[r2SCAN] ZnSnP2 (P-4m2): gravimetric heat capacity at constant volume (298 K) = 0.362 J g⁻¹ K⁻¹
[r2SCAN] Sr2Cu4AgGe3 (P-4m2): color coordinate L* = 79, CIE a* = 1, b* (CIELAB color) = 7, chroma in the CIE L*a*b* colour space = 7
[r2SCAN+rVV10] Ca2CoPtN (P4/mmm) (remark: doubtful: a missing or small moment may come from starting with too little spin, or none): density of states N(E) averaged over approximately EF ± 0.4 eV = 0.482 states/eV per atom
[r2SCAN+rVV10] Cs4Ca3InCl12 (Im-3m): shortest Ca–Cl bond length = 2.68 angstrom, shortest In–Cl bond length = 2.70 angstrom, shortest Cs–Cl bond length = 3.81 angstrom
[r2SCAN+rVV10] Cs2CdSn (Cmcm): bulk elastic modulus = 13 GPa
[r2SCAN] Co5Ga2As2 (R-3m): mean atomic volume = 14.6 A^3/atom
[PBEsol] Pd5Au7 (C2/m): density of states N(E) averaged over approximately EF ± 0.4 eV = 0.697 states/eV per atom
[a dielectric-dependent hybrid with spin–orbit coupling] β-Al1.25In0.5Ga0.25O3/β-Ga2O3 interface grown on β-Ga2O3(−201): CBO (β-Ga2O3 − β-Al1.25In0.5Ga0.25O3) = -0.624 eV, computed band gap of β-Al1.25In0.5Ga0.25O3 = 5.586 eV, computed band gap of β-Ga2O3 = 5.050 eV
[r2SCAN+U] HfVO4 (C2/m), (110) surface, ending in O over O and V: perpendicular relaxation of the outermost oxygen atoms away from the slab's central plane = 0.04 angstrom
[r2SCAN+rVV10] Cs3Ca2I2Cl5 (I4/mmm): Cs 5p electron count per atom (filled states) = 6.0, Cs 5p-band center vs. VBM (occupied states) = -6.76 eV, I 5p electron count per atom (filled states) = 5.7, I 5p-band center vs. VBM (occupied states) = -0.42 eV, Cl 3p electron count per atom (filled states) = 5.8, Cl 3p-band center vs. VBM (occupied states) = -2.09 eV
[r2SCAN] Np3Rh4P4 (Immm): shortest Rh–P bond length = 2.45 angstrom, shortest Np–P bond length = 2.78 angstrom
[HSE06 with spin–orbit coupling] AgIO4 (I41/a), holes: thermopower S with 1e+18 carriers/cm³ at 300 K = 738 μV/K, thermopower S with 1e+19 carriers/cm³ at 300 K = 539 μV/K, thermopower S with 1e+20 carriers/cm³ at 300 K = 341 μV/K, thermopower S with 1e+21 carriers/cm³ at 300 K = 145 μV/K
[r2SCAN] Zn2Sn2AsP3 (C2), at 300 K: phonon thermal conductivity along the a axis = 26 W m⁻¹ K⁻¹, phonon thermal conductivity along b = 24 W m⁻¹ K⁻¹, κ_lat (c axis) = 26 W m⁻¹ K⁻¹; vs measured: ZnSnP1.5As0.5 (alloy, I-42d): thermal conductivity 2.2 W/(m K) (300 K, flash thermal diffusivity)
[r2SCAN] Ba8Au5F (I-4): volumetric mass density = 5.93 g/cm3
[r2SCAN with spin–orbit coupling] Ti2V2Ru (I4/mmm): m_orb(V) for M ∥ c = -0.018 μB, V orbital moment for magnetization along [1 −1 0] = -0.016 μB
[r2SCAN+U] YBi2NiO6 (R3): average QTAIM atomic volume of Y = 12.5 Å3, average QTAIM atomic volume of Bi = 17.6 Å3, average QTAIM atomic volume of Ni = 9.4 Å3, average QTAIM atomic volume of O = 13.7 Å3